{"compound": "RbRu₂(P₂O₇)₂", "space_group": "P1̄, triclinic", "method": "DFT (r2SCAN)", "E_hull [meV atom⁻¹]": 0.0, "E_coh [eV/atom]": 5.19, "mass density [g/cc]": 3.97}
{"compound": "InP", "space_group": "P4₂/mnm, tetragonal", "method": "r²SCAN+rVV10", "E_hull [meV atom⁻¹]": 79, "E_coh [eV/atom]": 3.37, "mass density [g/cc]": 4.51, "experimental value": "InP (F-43m): density 4.81 g/cm³; InP (zincblende, F-43m): cohesive energy 159 kcal/mol"}
{"compound": "KEuCu2F8", "space_group": "I422", "method": "r²SCAN+U", "E_hull [meV atom⁻¹]": 18, "mass density [g/cc]": 4.68}
{"compound": "Ca₂PtSb₂", "space_group": "C2/m, monoclinic", "method": "r²SCAN+rVV10", "E_hull [meV atom⁻¹]": 70, "E_coh [eV/atom]": 4.24, "mass density [g/cc]": 6.82, "energy of formation including the spin-orbit interaction [eV/atom]": -1.002}
{"compound": "Rb₂NiWS₄", "space_group": "Fddd, orthorhombic", "method": "r²SCAN+rVV10", "E_hull [meV atom⁻¹]": 0.0, "E_coh [eV/atom]": 4.46, "mass density [g/cc]": 4.34, "energy of formation including the spin-orbit interaction [eV/atom]": -1.041}
{"compound": "Na3Pu2SbTe6", "space_group": "C2/m", "method": "r²SCAN+rVV10", "E_hull [meV atom⁻¹]": 2, "E_coh [eV/atom]": 3.47, "mass density [g/cc]": 6.23}
{"compound": "Rb2Ce3O6", "space_group": "C2/m", "method": "r²SCAN+U", "remark": "One compound that might be among its lowest competing phases, Ce16O27 (from the Materials Project, space group P1, with 86 atoms in its primitive cell), went uncalculated, so the energy above the hull may be too low", "E_hull [meV atom⁻¹]": 32}
{"compound": "Cs₂Ag₂Se₃", "space_group": "C2/c, monoclinic", "method": "r²SCAN+rVV10", "E_hull [meV atom⁻¹]": 58, "E_coh [eV/atom]": 3.00, "mass density [g/cc]": 5.47}
{"compound": "Sr₆Fe₅O₁₅", "space_group": "P1, triclinic", "method": "r²SCAN+U", "E_hull [meV atom⁻¹]": 94, "mass density [g/cc]": 5.01}
{"compound": "Ir₂S₂BrCl", "space_group": "Pmm2, orthorhombic", "method": "r²SCAN+rVV10", "E_hull [meV atom⁻¹]": 22, "E_coh [eV/atom]": 4.55, "mass density [g/cc]": 7.48, "energy of formation including the spin-orbit interaction [eV/atom]": -0.522}
{"compound": "AgCrTiSe4", "space_group": "Ima2", "method": "DFT (r2SCAN)", "E_hull [meV atom⁻¹]": 12, "E_coh [eV/atom]": 3.90, "mass density [g/cc]": 5.55}
{"compound": "CuTi₃Sn₂(PO₄)₆", "space_group": "P1, triclinic", "method": "r²SCAN+U", "E_hull [meV atom⁻¹]": 42, "mass density [g/cc]": 3.61, "energy of formation including the spin-orbit interaction [eV/atom]": -2.519}
{"compound": "Y₂MgZrO₆", "space_group": "P2₁/c, monoclinic", "method": "DFT (r2SCAN)", "E_hull [meV atom⁻¹]": 51, "E_coh [eV/atom]": 6.89, "mass density [g/cc]": 5.30}
{"compound": "SnF₂", "space_group": "P3̄m1, trigonal", "method": "r²SCAN+rVV10", "E_hull [meV atom⁻¹]": 111, "E_coh [eV/atom]": 4.08, "mass density [g/cc]": 4.95, "energy of formation including the spin-orbit interaction [eV/atom]": -2.323, "experimental value": "SnF2 (C2/c): cohesive energy 3.81 eV per atom (heats of formation), formation enthalpy -648.5 kJ/mol (298.15 K); SnF2 (monoclinic, C2/c): density 4.78 g/cm³ (292 K)"}
{"compound": "MgInAlF₆", "space_group": "P312, trigonal", "method": "DFT (r2SCAN)", "E_hull [meV atom⁻¹]": 49, "E_coh [eV/atom]": 4.81, "mass density [g/cc]": 3.42}
{"compound": "Cs2Ba(SeO3)2", "space_group": "R-3m", "method": "DFT (r2SCAN)", "E_hull [meV atom⁻¹]": 35, "E_coh [eV/atom]": 4.09, "mass density [g/cc]": 4.54}
{"compound": "rock-salt RbCl", "space_group": "Fm3̄m, cubic", "method": "r²SCAN+rVV10", "E_hull [meV atom⁻¹]": 0.0, "E_coh [eV/atom]": 3.35, "mass density [g/cc]": 2.86, "experimental value": "cohesive energy 3.3 eV per atom, density 2.7985 g/cm³ (NaCl structure, 295 K)"}
{"compound": "InAtBr₂", "space_group": "C2/m, monoclinic", "method": "r²SCAN+rVV10", "E_hull [meV atom⁻¹]": 3, "mass density [g/cc]": 5.76, "energy of formation including the spin-orbit interaction [eV/atom]": -0.784}
{"compound": "Ti₂RhIrAs₂", "space_group": "Pm, monoclinic", "method": "DFT (r2SCAN)", "E_hull [meV atom⁻¹]": 0.0, "E_coh [eV/atom]": 5.60, "mass density [g/cc]": 8.84, "energy of formation including the spin-orbit interaction [eV/atom]": -0.984}
{"compound": "Hg₂CdO₂(SeO₄)", "space_group": "P1̄, triclinic", "method": "DFT (r2SCAN)", "E_hull [meV atom⁻¹]": 0.0, "E_coh [eV/atom]": 2.94, "mass density [g/cc]": 7.35, "energy of formation including the spin-orbit interaction [eV/atom]": -0.781}
{"compound": "Mn₂PtI₈", "space_group": "C2/m, monoclinic", "method": "r²SCAN+U+rVV10", "E_hull [meV atom⁻¹]": 66, "mass density [g/cc]": 5.30, "energy of formation including the spin-orbit interaction [eV/atom]": -0.454}
{"compound": "SrHoIO₆", "space_group": "P3̄1c, trigonal", "method": "DFT (r2SCAN)", "remark": "4f levels left out", "E_hull [meV atom⁻¹]": 0.0, "mass density [g/cc]": 5.76, "energy of formation including the spin-orbit interaction [eV/atom]": -2.088}
{"compound": "Ca₃SiO₅", "space_group": "P6₃mc, hexagonal", "method": "DFT (r2SCAN)", "E_hull [meV atom⁻¹]": 28, "E_coh [eV/atom]": 6.07, "mass density [g/cc]": 3.10, "experimental value": "Ca3SiO5 (phase not stated): density 3.15 g/cm³"}
{"compound": "RbNa₇Co₂O₆", "space_group": "C2/m, monoclinic", "method": "r²SCAN+U", "E_hull [meV atom⁻¹]": 0.0, "mass density [g/cc]": 3.06}